Calculated properties

- F-43m ZnTe(110) on Cmcm MgTi2O5(001): r2SCAN+rVV10 with HSE06 band edges valence offset (film less substrate) 2.25 eV, conduction offset (film less substrate) -0.17 eV
- Sr2PdAs2 (C2/m): r2SCAN+rVV10 electrons per atom (filled shells, Pd 4d) 9.4, band centre from the Fermi level (filled shells, Pd 4d) -2.99 eV, electrons per atom (filled shells, As 4s) 1.7, band centre from the Fermi level (filled shells, As 4s) -10.35 eV, electrons per atom (filled shells, As 4p) 4.3, band centre from the Fermi level (filled shells, As 4p) -2.21 eV
- half-Heusler zirconium nickel tin (No. 216): SevenNet-0 (machine-learned potential) longitudinal speed of sound in a polycrystal 4.529 km/s, transverse speed of sound in a polycrystal 1.985 km/s, elastic Debye temperature 247.9 K; vs experiment: Debye temperature 398 K (from elastic constants, speeds of sound)
- barium chloroiodide (No. 62): HSE06 hybrid DFT computed band gap 4.65 eV
- In₄Al₂N₅P (No. 156): DFT-LDA (remark: doubtful: it includes the strain energy of another functional's geometry) formation energy -0.46 eV/atom
- Li₂SnGeSeS₃ (No. 8): r2SCAN meta-GGA formation energy -0.86 eV/atom
- scandium hafnium zirconium nitride Sc₄Hf₃ZrN₈ (No. 166): r2SCAN meta-GGA daylight through a 10 nm film 90 %, width of hyperbolic range 0.00 eV, mean interband ε2 from 800 to 2500 nm 1.3
- calcium platinum germanide Ca₄Pt₇Ge₆ (No. 229): r2SCAN meta-GGA colour CIELAB (L*) 81, colour CIELAB (a*) -10, colour CIELAB (b*) 8, colour CIELAB (C*) 13
- MnFePd6 (P4/mmm): r2SCAN meta-GGA interband ε2 (0.5 eV) 24, interband ε2 (0.75 eV) 34, interband ε2 (1 eV) 41, interband ε2 (1.25 eV) 42, interband ε2 (1.5 eV) 38, interband ε2 (2 eV) 19
- sodium strontium bromide Na₂SrBr₄ (No. 74): r2SCAN+rVV10 electrons per atom (filled shells, Br 4p) 5.8, band centre from the valence band top (filled shells, Br 4p) -0.90 eV
- lithium zinc vanadium oxide LiZn₂V₃O₈ (No. 15): r2SCAN+U distance to the next valence band of its spin 0.01 eV
- Sr6HfO8 (Fm-3m): HSE06 hybrid DFT computed least direct gap 5.12 eV, computed band gap with spin-orbit coupling 5.08 eV
- gold(I) sulfide (No. 224): r2SCAN meta-GGA volume 24.5 Å³/atom; vs experiment: volume 21.09 Å³/atom (diffraction)
- Y3Rh8Cu (R3m): r2SCAN meta-GGA plasma frequency 4.03 eV, rms Fermi velocity 4.09 ×10⁵ m/s, resistivity times mean free path 13.0 ×10⁻¹⁶ Ω m², lowest plasma frequency 3.69 eV, highest plasma frequency 4.20 eV, resistivity times mean free path along best axis 12.2 ×10⁻¹⁶ Ω m²
- silver copper platinum oxide Ag₂CuPtO₄ (No. 10): r2SCAN meta-GGA mean phonon frequency (Ag) 98 cm-1, mean phonon frequency (Cu) 208 cm-1, mean phonon frequency (Pt) 206 cm-1, mean phonon frequency (O) 474 cm-1
- dibarium trisilicate (No. 4), mobile electrons: HSE06 with spin–orbit coupling Seebeck coefficient at 600 K (doping 1e+18 per cm³) -485 μV/K, Seebeck coefficient at 600 K (doping 1e+19 per cm³) -290 μV/K, Seebeck coefficient at 600 K (doping 1e+20 per cm³) -117 μV/K
- arsenopyrite-type RuSbS: r2SCAN meta-GGA electrons per atom (filled shells, Ru 4d) 7.3, band centre from the valence band top (filled shells, Ru 4d) -2.29 eV, electrons per atom (filled shells, Sb 5s) 1.6, band centre from the valence band top (filled shells, Sb 5s) -9.09 eV, electrons per atom (filled shells, Sb 5p) 3.0, band centre from the valence band top (filled shells, Sb 5p) -3.09 eV
- SrMg2V2O8 (I41cd): r2SCAN meta-GGA gap slope with pressure 12.4 meV/GPa, computed gap slope with log volume -1.12 eV, computed least direct gap slope with log volume -1.29 eV, hydrostatic bulk modulus 90.4 GPa
- PdNiGa2 (P4/mmm): DFT (PBEsol) resistivity times mean free path, ρλ (mean over directions) 7.837 10⁻¹⁶ Ω m², resistivity times mean free path, ρλ (in the basal plane) 7.653 10⁻¹⁶ Ω m², resistivity times mean free path, ρλ (along c) 8.232 10⁻¹⁶ Ω m², Poisson's ratio (Hill average) 0.389, longitudinal speed of sound in a polycrystal 4.752 km/s, transverse speed of sound in a polycrystal 2.026 km/s
- gold phosphide AuP₁₀ (No. 2): r2SCAN+rVV10 electron mass within layers 0.73 m_e, electron density of states mass 1.9 m_e, effective density of conduction states at 300 K 6.8e+19 per cm³, distance to the next conduction band 0.03 eV, hole mass 1.4 m_e, hole mass within layers 1.3 m_e
- rubidium gold carbide RbAuC₂ (No. 123): DFT (PBEsol) computed band gap 1.91 eV
- magnesium zirconium nitride MgZrN₂ (No. 141), (110) facet, thickness t = 11.0 Å: DFT (PBEsol) surface energy 2.68 J/m2
- Ba2InTiS5 (Cmc21): r2SCAN+rVV10 formation energy -1.78 eV/atom
- intermetallic Dy₅NiPb₃ (No. 193): r2SCAN meta-GGA interband ε2 (3 eV) 11, interband ε2 (5 eV) 10
- hafnium zirconium sulfide HfZr₂S₆ (No. 164), (112̄0) facet, thickness t = 9.4 Å: HSE06 hybrid DFT surface ionization energy 5.65 eV
- VAsO₂ (No. 12): r2SCAN+U shear modulus 59.2 GPa, Young's modulus 155 GPa, Poisson ratio 0.31, density 5.33 g/cm³, hydrostatic bulk modulus 129 GPa, universal anisotropy index 1.3
- Au₃SbS₃ (No. 161), S vacancy defect, at the allowed chemical potentials that minimize its formation energy: r2SCAN with HSE06 band edges (remark: further charges may be stable) formation energy with Fermi level in mid gap 1.46 eV
- barium cobalt oxide Ba₆Co₅O₁₅ (No. 1): r2SCAN+U nearest neighbours (Co–O) 1.82 Å, nearest neighbours (Ba–O) 2.57 Å
- nickel gallium telluride Ni₃GaTe₂, two-dimensional (2D) nanosheet, 180°-twisted bilayer, Te-on-Ni stacking: rVV10 density of states within about 0.2 eV of the Fermi level 0.681 states/eV per atom, binding energy of the two layers 0.464 J/m²
- In₃Ga₂P₄As (No. 8), neutral P vacancy defect (site 2 of 4), 30 atoms per supercell, pure elements as reference: PET-MAD-S 1.6+D3(BJ) (machine-learned potential) formation energy 2.71 eV
- RbP₃O₈ (No. 147): HSE06 hybrid DFT computed band gap 7.22 eV
- thallium indium chromium oxide TlInCr₂O₈ (No. 164): r2SCAN meta-GGA energy above hull 12 meV/atom, cohesive energy 4.59 eV/atom, density 4.50 g/cm³, formation energy with spin-orbit coupling -1.721 eV/atom